First-principles data

Q: What does r2SCAN give for SrRhAl2 (Cmcm)?
A: The E_form is -0.68 eV/atom.

Q: What does r2SCAN give for tetragonal KBC4N4 (I4_1/a)?
A: The B quadrupolar coupling magnitude is 0.021 MHz, the max. NQR freq. (B) is 0.010 MHz, the electric field gradient V_zz at C is -4.90 ×10²¹ V/m², the asymmetry parameter of the electric field gradient at C is 0.05, the electric field gradient V_zz at N is -8.74 ×10²¹ V/m² and the asymmetry parameter of the electric field gradient at N is 0.03.

Task: estimate the r2SCAN+rVV10 result for monoclinic Rb2PoSe4 (C2/m).
Answer: density of states effective mass for electrons 1.7 m_0, effective density of states in the conduction band at 300 K 5.5e+19 cm^-3, splitting between the lowest and second-lowest conduction bands 0.69 eV, m_h 0.60 m_0, hole DOS effective mass 0.70 m_0 and effective density of states for holes at T = 300 K 1.5e+19 cm^-3

Q: What does r2SCAN+U give for monoclinic nickel cobalt pyrophosphate (C2)?
A: The hole mass m_h at 6 degrees from [101] is 8.6 m_0 and the hole mass m_h at 15 degrees from [10−1] is 48 m_0.

Q: What does r2SCAN+rVV10 give for triclinic In2(N2H6)F8·2H2O (P-1)?
A: The energy offset between the first and second valence bands is 0.02 eV.

Task: estimate the r2SCAN + SOC result for holes in the valence band of tetragonal Pt3Ge (I4/mcm) (remark: The undoped crystal's own electrons and holes change the coefficient by 10 μV/K or more up to 10²¹ per cm³ at 300 K, up to 10²¹ at 600 K and up to 10²¹ at 900 K, and the second set's often at heavier doping and lower temperature too. Those values hang on the overlap, and on giving electrons and holes the same relaxation time. HSE06 gives these bands no gap).
Answer: thermoelectric power (TEP) at 900 K with doping of 1e+18 per cubic centimetre 18 μV K⁻¹, thermoelectric power (TEP) at 900 K with doping of 1e+19 per cubic centimetre 19 μV K⁻¹, thermoelectric power (TEP) at 900 K with doping of 1e+20 per cubic centimetre 24 μV K⁻¹ and thermoelectric power (TEP) at 900 K with doping of 1e+21 per cubic centimetre 59 μV K⁻¹

Task: estimate the r2SCAN result for neutral V_{Ga} in tetragonal CuZn2GaS4 (I-42m) (μ_Ga at the Ga-rich limit).
Answer: defect formation energy (no ionic relaxation) 4.76 eV

Task: estimate the r2SCAN+rVV10 result for Sc3InS6 (Fdd2).
Answer: E_form -1.82 eV/atom

Task: estimate the GFN1-xTB (tight binding) result for trigonal ordered Al0.25Ga0.75P0.75Sb0.25 (P3m1).
Answer: lowest optical-branch frequency at the BZ center (negative for an imaginary mode) 30.08 1/cm

Task: estimate the HSE06 result for BaSe3 (P4mm).
Answer: calculated band-gap energy 0.00 eV
In experiments on BaSe3 (P-421m), the band gap is 1.6 eV (powder, optical absorption edge).

Q: What does r2SCAN give for Sr2ZrPt4Ga3 (P-4m2)?
A: The interband ε_2 at 0.5 eV is 49, the interband ε_2 at 0.75 eV is 48, the interband ε_2 at 1 eV is 32, the interband ε_2 at 1.25 eV is 26, the interband ε_2 at 1.5 eV is 31 and the interband ε_2 at 2 eV is 12.

Q: What does r2SCAN with HSE06 band edges give for Li_{Be} in tetragonal CdBeS2 (I-42d) (Δμ at the growth limit of lowest defect ΔH_f)?
A: The defect formation energy at mid-gap is 0.10 eV.